Lutetium has an ionization energy of 5.43 eV.

The ionization energy of hafnium is 6.83 eV.